* ZnSn2O5 [Cmcm], Li-for-Zn substitution (Li_{Zn}), at the allowed chemical potentials that minimize its formation energy: r2SCAN with HSE06 band edges energy of defect formation with the Fermi level at the gap centre 1.02 eV
* La4RhIrAu2 [P2/m]: r2SCAN (remark: metallic, and in good metals electrons carry most of the heat) bulk modulus divided by modulus of rigidity 2.63, longitudinal sound velocity 3.22 km/s, S-wave velocity VS 1.62 km/s, Debye sound velocity vD 1.82 km/s, characteristic Debye temperature Θ 178 K, κ_min 0.39 W m-1 K-1
* ZnGa2O4(111) [Fd-3m] with an Au(111) [Fm-3m] overlayer, fit 2: r2SCAN+rVV10 shortest distance across the interface 2.40 Å, interfacial dipole energy 1.15 eV
* monoclinic Ho2O3: r2SCAN incompressibility 165 GPa; vs lab value: Ho2O3 (Ia-3): bulk modulus 155 GPa (powder, equation of state)
* VMo2B2 [P4/mbm]: r2SCAN phonon contribution to the basal-plane electrical resistivity at room temperature 19.65 μΩ cm, ρph(300 K) along c 44.13 μΩ cm, electron-phonon interaction constant lambda 0.515, average distance an electron travels between collisions at room temperature 5.128 nm
* ThAs2 [Pnma]: r2SCAN incompressibility 95 GPa
* InGaN2 [Cm]: r2SCAN volume per atom 13.4 Å3/atom
* RbTiTe2 (11-23) [R-3m]: r2SCAN (remark: perhaps lowered by a distortion) surface energy 0.17 J m-2
* Mg3CoPd2In3 [P-62m]: r2SCAN largest on-site spin moment (sphere-integrated) 1.39 μ_B
* K3Au3As2 [R-3m]: r2SCAN+rVV10 vibrational free energy at 50 K 18 meV/atom, vibrational free energy at 100 K 9 meV/atom, vibrational free energy at 200 K -22 meV/atom, vibrational free energy at 298 K -65 meV/atom, vibrational free energy at 600 K -240 meV/atom, vibrational free energy at 1000 K -533 meV/atom
* NbP2 [C2/m]: r2SCAN lattice constant a 8.871 Å, unit-cell parameter b 3.294 Å, cell parameter along the c axis 7.558 Å, density ρ 5.326 g/cm3, mean nearest-neighbor separation 2.462 Å, β (conventional cell) 119.0 deg; vs lab value: density 5.392 g/cm³ (X-ray)
* Sc3TiRu4 [P4/mmm]: r2SCAN mean Bader effective charge QB of Sc 1.47 e, mean Bader effective charge QB of Ti 1.42 e, mean Bader effective charge QB of Ru -1.46 e
* YNi3Rh2 [Cmmm]: r2SCAN ΔHf -0.35 eV/atom
* HfZn12 [I4/mmm]: r2SCAN Hf 5d orbital occupancy per atom 4.0, centroid of the occupied Hf 5d PDOS (EF = 0) -2.18 eV, Zn 3d orbital occupancy per atom 10, centroid of the occupied Zn 3d PDOS (EF = 0) -8.04 eV
* DyAsS [Pnma], mobile holes (h⁺): HSE06 thermopower at 900 K for a doping level of 1e+18 cm⁻³ -63 μV/K, thermopower at 900 K for a doping level of 1e+19 cm⁻³ -36 μV/K, thermopower at 900 K for a doping level of 1e+20 cm⁻³ 69 μV/K
* C6H4BrNO [P21]: GW (G₀W₀@r2SCAN) calculated band gap 2.20 eV
* Y3CuSnS7 [P6_3], calculated at 300 K: r2SCAN wavenumber below which modes carry 50% of the heat in a polycrystal with 100 nm grains 41 cm-1, wavenumber below which modes carry 90% of the heat in a polycrystal with 100 nm grains 126 cm-1
* BaC8 [Fddd]: r2SCAN absorption cross section per unit volume of a small sphere in water from 400 to 700 nm 61 μm²/μm³, absorption cross section per unit volume of a small sphere in water from 700 to 1350 nm 8.6 μm²/μm³
* SrCuHg2F8 [P-1]: HSE06 calculated direct gap Eg^dir 4.06 eV, calculated E_gap with SO coupling 3.87 eV
* TlMgInCl6 [P-31c]: r2SCAN+rVV10 density of states effective mass for electrons 0.88 m₀, Nc at room temperature 2.1e+19 cm^-3, energy difference between the first and second conduction bands 0.21 eV, hole effective mass mp* 0.91 m₀, DOS effective mass m*_DOS (holes) 1.5 m₀, 300 K effective density of valence-band states NV 4.7e+19 cm^-3
* Mg4Zn3Ga [R-3m]: r2SCAN mean Bader effective charge QB of Mg 1.55 e, mean Bader effective charge QB of Zn -1.47 e, mean Bader effective charge QB of Ga -1.77 e
* BeS(110) [F-43m]/HfO2(001) [P4_2/nmc] interface: r2SCAN+rVV10 with HSE06 band edges valence band offset (BeS relative to HfO2) 2.27 eV, conduction band offset (BeS relative to HfO2) 0.05 eV
* Cs2Na3InO4 [P2_1/c]: HSE06 calculated band gap 3.67 eV
* Ta4Nb2Fe7H3 [R32], double counting: fixed, bands: r2scan, kelvin: 600: r2SCAN+DMFT at 600 K with a fixed double counting magnetic-ion PDOS normalized to the total DOS at the poorer DMFT gap edge (0 when the gap is absent or determined by a wide band) 0.00 %